DFT results

When Nd6N3S4Br (space group Pnma) is calculated with hybrid DFT (HSE06) (remark: 4f levels left out), the calculated min. direct gap is 2.40 eV.
When BaAgNbSe$_{4}$ (space group P2$_{1}$/m) is calculated with hybrid DFT (HSE06), the calculated min. direct gap is 2.18 eV and the calculated E$_{g}$ (with SOC) is 2.09 eV.
When Sr3Os2O10 (space group C2/m) is calculated with hybrid DFT (HSE06), the calculated min. direct gap is 1.53 eV, the calculated E$_{g}$ (with SOC) is 1.30 eV and the calculated lowest direct energy gap with spin–orbit effects is 1.43 eV.
When SmScSe3 (space group Cmcm) is calculated with hybrid DFT (HSE06) (remark: 4f levels left out), the calculated min. direct gap is 1.39 eV.
When AlSb2Te2Br4 (space group P-1) is calculated with hybrid DFT (HSE06), the calculated min. direct gap is 1.41 eV.
When CsRbCdI$_{4}$ (space group P2$_{1}$/m) is calculated with r2SCAN+rVV10, the calculated min. direct gap is 3.26 eV and the calculated E$_{g}$ (with SOC) is 3.06 eV.
When Mg$_{3}$Ga$_{2}$Te$_{4}$O$_{18}$ (space group P321) is calculated with hybrid DFT (HSE06), the calculated min. direct gap is 4.02 eV and the calculated E$_{g}$ (with SOC) is 3.95 eV.
We ran r2SCAN+rVV10 on RaSn3S4 (space group Pm) and found that its calculated min. direct gap is 1.06 eV and its calculated E$_{g}$ (with SOC) is 1.00 eV.
We ran hybrid DFT (HSE06) on Rb4CdF6 (space group R-3c) and found that its calculated min. direct gap is 6.75 eV and its calculated E$_{g}$ (with SOC) is 6.69 eV.
When PbSnS$_{2}$ (space group P2$_{1}$/c) is calculated with hybrid DFT (HSE06), the calculated min. direct gap is 1.64 eV.
When RbBa$_{2}$Cr$_{2}$F$_{11}$ (space group I4/mmm) is calculated with hybrid DFT (HSE06), the calculated min. direct gap is 5.96 eV.
We ran hybrid DFT (HSE06) on Ra$_{3}$SnS (space group Pnma) and found that its calculated min. direct gap is 0.54 eV.
We ran hybrid DFT (HSE06) on Ce$_{3}$MnGaS$_{7}$ (space group P6$_{3}$) and found that its calculated min. direct gap is 3.05 eV.
We ran HSEsol on fergusonite LaNbO4 (space group C2/c) and found that its calculated min. direct gap is 5.40 eV, its calculated E$_{g}$ (with SOC) is 5.18 eV, its density is 6.10 g/cm³ and its energy relative to competing phases is -79 meV/atom. As measured, LaNbO4 (C2/c) has a band gap of 4.35 eV (monoclinic fergusonite, powder, UV-vis diffuse reflectance) and a density of 5.906 g/cm³ (monoclinic, powder, X-ray density, XRD unit cell).
When SnSiO$_{3}$ (space group P2/c) is calculated with hybrid DFT (HSE06), the calculated min. direct gap is 3.45 eV, the calculated E$_{g}$ (with SOC) is 3.44 eV and the calculated lowest direct energy gap with spin–orbit effects is 3.44 eV.
We ran hybrid DFT (HSE06) on CsLiN2H4S2O6 (space group P-1) and found that its calculated min. direct gap is 7.30 eV and its calculated E$_{g}$ (with SOC) is 7.27 eV.
We ran hybrid DFT (HSE06) on Al$_{2}$MoO$_{6}$ (space group P4$_{2}$/mnm) and found that its calculated min. direct gap is 2.34 eV, its density is 4.77 g/cm³ and its energy relative to competing phases is 107 meV/atom.
We ran r2SCAN+U on FeVO$_{4}$ (space group C2/m) and found that its calculated min. direct gap is 2.05 eV. When FeVO4 (P-1) is measured, the optical gap is 2.1 eV.
We ran optB86b-vdW on K3Ta2AsS11 (space group Cc) and found that its calculated min. direct gap is 1.84 eV. Experimentally, it has an optical gap of 2.21 eV (powder, electronic absorption spectroscopy).
We ran hybrid DFT (HSE06) on LiTlY2S4 (space group Cmcm) and found that its calculated min. direct gap is 2.65 eV, its calculated E$_{g}$ (with SOC) is 2.31 eV and its calculated lowest direct energy gap with spin–orbit effects is 2.63 eV.
When Zn$_{3}$TeO$_{6}$ (space group C2/c) is calculated with DFT (r2SCAN), the calculated min. direct gap is 2.08 eV and the calculated E$_{g}$ (with SOC) is 1.97 eV.
We ran hybrid DFT (HSE06) on C$_{11}$H$_{8}$N$_{4}$ (space group P2$_{1}$/m) and found that its calculated min. direct gap is 2.13 eV and its calculated E$_{g}$ (with SOC) is 1.78 eV.
We ran DFT (r2SCAN) on AgCdAsO$_{4}$ (space group Fdd2) and found that its calculated min. direct gap is 1.09 eV.
We ran hybrid DFT (HSE06) on Zn$_{2}$InVO$_{6}$ (space group C2/c) and found that its calculated min. direct gap is 4.08 eV and its calculated E$_{g}$ (with SOC) is 4.04 eV.